{"formula": "Pb2PtI6", "sg": "P21/c", "xc": "HSE06", "theoretical bandgap energy [eV]": 1.90}
{"formula": "B2 MgLa", "sg": "Pm-3m", "xc": "PBE", "theoretical bandgap energy [eV]": 0.00, "measured": "band gap = 0 eV (a metal, no gap)"}
{"formula": "CsCu3S2", "sg": "P-3m1", "xc": "HSE06", "theoretical bandgap energy [eV]": 2.59}
{"formula": "Br6MnRb2", "sg": "#164", "xc": "r2SCAN+U", "theoretical bandgap energy [eV]": 0.44}
{"formula": "MgCd2S3", "sg": "I-4m2", "xc": "PBEsol", "theoretical bandgap energy [eV]": 1.64}
{"formula": "CuPaCl6", "sg": "P-31m", "case": "no spin", "xc": "r2SCAN", "theoretical bandgap energy [eV]": 0.92}
{"formula": "GeSi3Ti4", "sg": "#69", "xc": "r2SCAN", "theoretical bandgap energy [eV]": 0.00}
{"formula": "AuBr3Tl", "sg": "#139", "xc": "HSEsol", "theoretical bandgap energy [eV]": 0.69}
{"formula": "AgGaSSe", "sg": "#24", "case": "-1% biaxial strain parallel to (001)", "xc": "PBEsol", "theoretical bandgap energy [eV]": 0.56, "measured": "AgGaSSe (alloy, I-42d): band gap = 2.33 eV (nanostructure, UV-vis absorption edge extrapolation)"}
{"formula": "GaInN2", "sg": "#166", "case": "+3% [0001] uniaxial strain", "xc": "GLLB-SC", "theoretical bandgap energy [eV]": 1.27, "measured": "In0.5Ga0.5N (alloy, wurtzite, P63mc): band gap = 1.75 eV (film, 295 K, optical absorption)"}
{"formula": "Cs3F6Tl", "sg": "#14", "xc": "HSE06", "theoretical bandgap energy [eV]": 5.70}
{"formula": "CaO2Tl4", "sg": "#164", "xc": "r2SCAN", "theoretical bandgap energy [eV]": 0.00}
{"formula": "LiLa4AuO8", "sg": "Cmmm", "xc": "PBE", "theoretical bandgap energy [eV]": 1.70}
{"formula": "CrMnO6Tb", "sg": "#63", "xc": "r2SCAN+U", "remark": "4f levels left out", "theoretical bandgap energy [eV]": 1.09}
{"formula": "Cs2ZrO3", "sg": "Cmcm", "xc": "HSE06", "theoretical bandgap energy [eV]": 5.41}
{"formula": "Ba8BiRh", "sg": "#148", "xc": "r2SCAN", "theoretical bandgap energy [eV]": 0.00}